DFT results

When GaSiO₃ [P-31m, no. 162] (sheared by +2.25% between the [1-100] and [0001] axes) is calculated with HSE12, the calculated smallest direct gap is 5.857 eV.
When Ba₂Te₂SeS [P1, no. 1] is calculated with HSE06, the calculated smallest direct gap is 1.613 eV.
We ran HSE06 on SrIn₂P₂(11-20) surface [R-3m, no. 166] (thickness t = 8.2 Å) and found that its calculated smallest direct gap is 1.022 eV.
When Mg₂Hg₂ZnSe₅ [Imm2, no. 44] is calculated with B3LYP, the calculated smallest direct gap is 1.898 eV.
When unstrained GaS (P63/mmc) is measured, the smallest direct gap is 2.92 eV (modulated reflectance at room temperature). We ran r²SCAN+rVV10 on β-GaS [P63/mmc] (+1.2% shear strain between [1-100] and [0001]) and found that its calculated smallest direct gap is 2.242 eV.
Experiment gives MgZnO2 (alloy, P63mc) a band gap of 4.5 eV (film). We ran HSE06 on MgZnO₂ [Pmmn, no. 59] and found that its calculated smallest direct gap is 4.746 eV.
When Ca₂AuN [R3m, no. 160] (fixed Sr₂AuN cell) is calculated with r2SCAN, the calculated smallest direct gap is 0.995 eV.
We ran HISS on CBr₄N₂S₃ [Pna2₁, no. 33] (under 2 GPa) and found that its calculated smallest direct gap is 2.475 eV and its harmonic average of the effective mass of holes over crystal directions is 2.018 m0.
When BaPdS₂(110) surface [Cmcm, no. 63] (thickness t = 17.0 Å) is calculated with HSE06, the calculated smallest direct gap is 1.577 eV.
We ran r2SCAN on In3Ga3SbAs5 [Pmm2] (remark: doubtful: the gap is so narrow that the bands may be crossed or inverted) and found that its calculated smallest direct gap is 0.049 eV.
When CsRbBrI [P4/mmm, no. 123] (-3% [100] uniaxial strain) is calculated with B3PW91, the calculated smallest direct gap is 5.402 eV.
When Ga₆AlAsSb₆ [Imm2, no. 44] (+1% [100] uniaxial strain) is calculated with r²SCAN+SOC, the calculated smallest direct gap is 0.393 eV.
When Cu₂GeSSe₂ [Cmc2₁, no. 36] is calculated with HSE06, the calculated smallest direct gap is 0.999 eV.
We ran HSE06 on In4Ga3Sb2As5 [R3m] and found that its calculated smallest direct gap is 0.153 eV.
We ran PBEsol+D3 on Cs2BaCaZnSe4 [Cm] (+2% biaxial strain in the (010) plane) and found that its calculated smallest direct gap is 1.661 eV.
Measurements on unstrained SiC (cubic, F-43m) find a smallest direct gap of 6.0 eV (300 K). When SiC [P4₂/mnm, no. 136] (-2% [100] uniaxial strain) is calculated with GW (G₀W₀@r²SCAN), the calculated smallest direct gap is 3.797 eV.
As measured, AlN (F-43m) has a smallest direct gap of 5.93 eV (film, spectroscopic ellipsometry). We ran HSE06 on AlN [P4₂/mnm, no. 136] (ε_biax = +2% in the (110) plane, all other strains zero) and found that its calculated smallest direct gap is 4.930 eV.
When NaMgBN2 [I-4m2] is calculated with r2SCAN, the calculated smallest direct gap is 3.148 eV.
We ran r²SCAN+D3(BJ) on K₃BP₂(110) surface [C2/c, no. 15] (thickness t = 6.2 Å) and found that its calculated smallest direct gap is 1.861 eV.
We ran DD-r²SCANH on C₆Cl₄S₄ [P2₁/c, no. 14] and found that its calculated smallest direct gap is 3.189 eV.
We ran HSE06 on LiRhS₂ [R-3m, no. 166] and found that its calculated smallest direct gap is 2.286 eV.
We ran HSE06@PBE on LiIO₃ [P6₃, no. 173] (+2% [0001] uniaxial strain) and found that its calculated smallest direct gap is 4.954 eV.
When LiAuH₂S₂ [Pm, no. 6] is calculated with r2SCAN, the calculated smallest direct gap is 0.960 eV.
We ran PBEsol on Cd₅ZnSeS₃Te₂ [Cm, no. 8] ((010) biaxial strain, ε = -2%) and found that its calculated smallest direct gap is 0.602 eV.